{"formula": "Na2HgSnTe4", "sg": "I-42m", "xc": "r²SCAN+rVV10", "average volume per atom [Å3/atom]": 30.7}
{"formula": "Mg₂TiNiH₄ (magnesium titanium nickel hydride)", "sg": "No. 123", "xc": "PBEsol", "calculated density [g/cm^3]": 3.58, "DOS(EF) [per eV per atom]": 0.19}
{"formula": "TiSiC₂", "sg": "No. 115", "xc": "PBEsol", "hole effective mass (harmonic mean over directions) [mₑ]": 1.201, "GH [GPa]": 56.72, "Young's modulus (Voigt–Reuss–Hill average) [GPa]": 154.8, "stiffness matrix element C11 [GPa]": 357.9, "stiffness matrix element C12 [GPa]": 69.01}
{"formula": "CoBe₅ intermetallic", "sg": "No. 216", "case": "double counting: fixed, kelvin: 600", "xc": "PBEsol+DMFT at 600 K with a fixed double counting", "spectral weight on magnetic ions normalised to the total at the poorer edge of the DMFT energy gap, assigned 0 if there is no gap or a broad band sets it [%]": 0.0}
{"formula": "cubic SrF2", "sg": "Fm-3m", "case": "-1.6% biaxial strain in the (001) plane", "xc": "PBEsol", "softest optical mode frequency at q = 0 (negative if unstable) [cm-1]": 227.0, "Tr(κL)/3 at 300 K [W m⁻¹ K⁻¹]": 10.82, "300 K lattice thermal conductivity (LTC) transverse to the c axis [W m⁻¹ K⁻¹]": 10.90, "c-axis phonon thermal conductivity κph at T = 300 K [W m⁻¹ K⁻¹]": 10.68, "mean phonon thermal conductivity κph at 300 K, excluding phonon-isotope scattering [W m⁻¹ K⁻¹]": 10.84, "expt.": "unstrained SrF2 (Fm-3m): thermal conductivity 8 W/(m K) (295 K); unstrained SrF2 (cubic, Fm-3m): thermal conductivity 8.3 W/(m K) (single crystal, 300 K)"}
{"formula": "CaBeSiO4", "sg": "I-4", "xc": "DD-r²SCANH", "Eg^dir − Eg (DD-r2SCANH) [eV]": 0.18}
{"formula": "MgPtAs (magnesium platinum arsenide)", "sg": "No. 216", "xc": "r2SCAN", "net spin moment [Bohr magnetons per atom]": 0.00}
{"formula": "MgIr2Zn", "sg": "Fm-3m", "xc": "r2SCAN", "calculated density [g/cm^3]": 14.00, "E_coh [eV atom⁻¹]": 4.58, "DOS(EF) [per eV per atom]": 0.81}
{"formula": "BaMg₂P₂ (barium magnesium phosphide)", "sg": "No. 139", "case": "carriers: holes", "xc": "a calculation of masses (PBEsol's bands fitted to HSE06's, with spin-orbit coupling)", "assured valence-band Fermi surface complexity factor Nv*K* from HSE06": 4.5, "smallest HSE06-calculated vertical energy distance from the hole band to the next band near the VB edge [eV]": 0.81}
{"formula": "BaNi₂Ge (barium nickel germanide)", "sg": "No. 59", "xc": "r2SCAN", "largest atomic magnetic moment [μB]": 0.03, "volume magnetization μ0M [T]": 0.03, "modulus of the electron spin polarization P(EF) [%]": 12}
{"formula": "MoSi₂O₅(AsO₄)", "sg": "No. 37", "xc": "HSE06", "average volume per atom [Å3/atom]": 13.8}
{"formula": "TaNb₂VO₁₀ (tantalum niobium vanadium oxide)", "sg": "No. 6", "xc": "rSCAN", "computed Eg^dir [eV]": 1.610}